First-principles data

r²SCAN run on cubic Hg (Im-3m) finished: shear modulus = 3.2 GPa, Young's modulus = 9.2 GPa, Poisson ratio = 0.42, density = 12.3 g/cm³, hydrostatic bulk modulus = 18.7 GPa, universal anisotropy index = 1.1; vs lab value: Hg (solid, R-3m): Young's modulus = 27.4 GPa (83 K), Poisson's ratio = 0.364 (83 K), density = 14.26 g/cm³ (solid), bulk modulus = 38.2 GPa (isothermal)
GFN1-xTB (tight binding) run on Nb8V (I4/mmm) finished: volume = 17.8 Å³/atom
r²SCAN run on La5Pb3Se (P63/mcm) finished: elastic constant (C11) = 111 GPa, elastic constant (C12) = 35.7 GPa, elastic constant (C13) = 32.9 GPa, elastic constant (C33) = 69.1 GPa, elastic constant (C44) = 28.4 GPa
HSE run on monoclinic Ti4Mo3 (Cm), pressure: 10 GPa finished: calculated band gap = 0.00 eV
r²SCAN run on tetragonal GeB2Te (I-42d) finished: density = 5.71 g/cm³, energy above competing phases = 377 meV/atom, cohesive energy = 4.29 eV/atom
r²SCAN run on Y2Zr3Sn4 (P21/c) finished: electrons per atom (filled shells, Y 4d) = 2.1, band centre from the Fermi level (filled shells, Y 4d) = -1.89 eV, electrons per atom (filled shells, Zr 4d) = 3.1, band centre from the Fermi level (filled shells, Zr 4d) = -1.60 eV, electrons per atom (filled shells, Sn 5s) = 1.3, band centre from the Fermi level (filled shells, Sn 5s) = -7.69 eV
r²SCAN run on orthorhombic MnFe6B2 (Immm) finished: formation energy = -0.04 eV/atom
GW (G0W0 from r2SCAN) run on double perovskite Ba2YBiO6 finished: calculated least direct gap = 4.31 eV, quasiparticle weight at valence top = 0.75, quasiparticle weight at conduction bottom = 0.80, calculated band gap with spin-orbit coupling = 4.34 eV, calculated least direct gap with spin-orbit coupling = 4.34 eV
r2SCAN+U run on monoclinic CaBiMnO5 (P21/c) finished: mean Bader basin volume (Ca) = 12.4 Å³, mean Bader basin volume (Bi) = 21.2 Å³, mean Bader basin volume (Mn) = 7.9 Å³, mean Bader basin volume (O) = 16.8 Å³
r²SCAN run on monoclinic PtAg2Au6 (C2/m) finished: interband ε2 (0.5 eV) = 67, interband ε2 (0.75 eV) = 29, interband ε2 (1 eV) = 14, interband ε2 (1.25 eV) = 11, interband ε2 (1.5 eV) = 11, interband ε2 (2 eV) = 9.6
r²SCAN run on trigonal LaAu2ZnAl2 (P-3m1) finished: absorption of a small sphere in water (400 to 700 nm) = 15 μm²/μm³, absorption of a small sphere in water (700 to 1350 nm) = 5.0 μm²/μm³
HSE06 with spin–orbit coupling run on LaAg3Se3 (R-3) finished: undoped conductivity over relaxation time (a, 900 K) = 8.3e-05 ×10¹⁸ per Ω m s, undoped conductivity over relaxation time (c, 900 K) = 0.00011 ×10¹⁸ per Ω m s
r²SCAN run on Zr5FeRu4 (P4/mmm) finished: largest spin moment within a sphere = 1.50 μB
r²SCAN run on tetragonal MoPd5Cu4 (P4/mmm) finished: elastic constant (C11) = 272 GPa, elastic constant (C12) = 128 GPa, elastic constant (C13) = 171 GPa, elastic constant (C33) = 205 GPa, elastic constant (C44) = 111 GPa, elastic constant (C66) = 62.6 GPa
r²SCAN run on hexagonal Zr6MoTe2 (P-62m) finished: sizes of spin moments (with spin-orbit coupling, Mo) = 0.23 μB, net spin moment (with spin-orbit coupling) = 1.07 μB per formula unit
HSE run on TaON (C2/m) finished: calculated band gap = 3.41 eV; vs lab value: optical gap = 2.15 eV (roughly, at an unstated temperature)
r2SCAN with HSE06 band edges run on orthorhombic CaZr2TeO8 (Cmmm), nickel atom occupying a zirconium lattice site (Ni_Zr) finished: transition level above valence band (+2/+1) = 0.69 eV, transition level below conduction band (+2/+1) = 3.25 eV, transition level above valence band (-1/-2) = 1.90 eV, transition level below conduction band (-1/-2) = 2.04 eV
r²SCAN run on Ti3CSbN (P-3m1) finished: plasma frequency = 4.82 eV, rms Fermi velocity = 4.61 ×10⁵ m/s, resistivity times mean free path = 10.4 ×10⁻¹⁶ Ω m², lowest plasma frequency = 3.46 eV, highest plasma frequency = 5.37 eV, resistivity times mean free path along best axis = 8.40 ×10⁻¹⁶ Ω m²
r²SCAN run on tetragonal RbZn4AsP2 (P4/mmm) finished: electrons per atom (filled shells, Rb 4p) = 6.0, band centre from the valence band top (filled shells, Rb 4p) = -11.92 eV, electrons per atom (filled shells, Zn 3d) = 10, band centre from the valence band top (filled shells, Zn 3d) = -7.52 eV, electrons per atom (filled shells, As 4s) = 1.8, band centre from the valence band top (filled shells, As 4s) = -11.27 eV
r²SCAN run on tetragonal Ni9Zn2Ga (P4/mmm) (remark: metallic, and in good metals electrons carry most of the heat) finished: bulk over shear modulus = 2.43, longitudinal sound speed = 5.77 km/s, transverse sound speed = 2.98 km/s, mean sound speed = 3.33 km/s, Debye temperature = 446 K, minimum lattice thermal conductivity = 1.3 W/(m K)
r²SCAN run on TaPd5Pt2 (Pbam) finished: nearest neighbours (Ta–Pd) = 2.72 Å, nearest neighbours (Ta–Pt) = 2.72 Å, nearest neighbours (Pd–Pt) = 2.73 Å
r²SCAN run on monoclinic Cs2AgF8 (C2/m) finished: volume = 19.7 Å³/atom
r2SCAN+D3(BJ) run on orthorhombic AuC4P3 (Ima2) finished: formation energy = 0.90 eV/atom
r2SCAN with HSE06 band edges run on monoclinic BaSi(PO4)2 (C2/m), oxygen self-interstitial (O_i), in the growth limit that most favours this defect (remark: further charges may be stable) finished: formation energy with Fermi level at valence band top (charge +2) = 2.97 eV, formation energy with Fermi level at valence band top (charge +1) = 2.02 eV, formation energy with Fermi level at valence band top (charge 0) = 3.30 eV, formation energy with Fermi level at valence band top (charge -1) = 6.65 eV, formation energy with Fermi level at valence band top (charge -2) = 9.98 eV
HSE06 with spin–orbit coupling run on zinc-blende BeSe (F-43m), electrons finished: highest power factor over relaxation time (300 K) = 8.7 ×10¹⁰ W/(m K² s), highest power factor over relaxation time (600 K) = 24 ×10¹⁰ W/(m K² s), highest power factor over relaxation time (900 K) = 43 ×10¹⁰ W/(m K² s)
r²SCAN run on monoclinic LuBiO4(021) (C2/c), outermost layer half a plane of O, subsurface half a plane of O and O, from the bulk band edges finished: surface ionization energy = 6.59 eV
GGA-PBEsol run on B11 TiAu (P4/nmm), Re substituting for Ti, 1 in 16 finished: substitution energy = 1.56 eV
r²SCAN run on orthorhombic LaRhGa2Si (Imm2) finished: shear modulus = 41.1 GPa, Young's modulus = 110 GPa, Poisson ratio = 0.33, density = 7.31 g/cm³, hydrostatic bulk modulus = 109 GPa, universal anisotropy index = 0.12
r²SCAN run on triclinic BiCuMo2O8 (P1) finished: quadrupole coupling size (Cu) = 35.5 MHz, highest NQR line (Cu) = 18.3 MHz
r²SCAN run on orthorhombic CaAg2TeSe4(110) (Imma), 8.5 Å thin film finished: surface energy = 0.27 J/m2
r²SCAN run on cubic Mg2CuAu (Fm-3m) finished: nearest neighbours (Mg–Au) = 2.77 Å, nearest neighbours (Mg–Cu) = 2.77 Å
r2SCAN with HSE06 band edges run on triclinic WSb2O6 (P-1), oxygen vacancy (V_O), Wyckoff position 2i (0.31, 0.12, 0.44), at the chemical potential limit that most favours the defect (remark: further charges may be stable) finished: formation energy with Fermi level in mid gap = -0.14 eV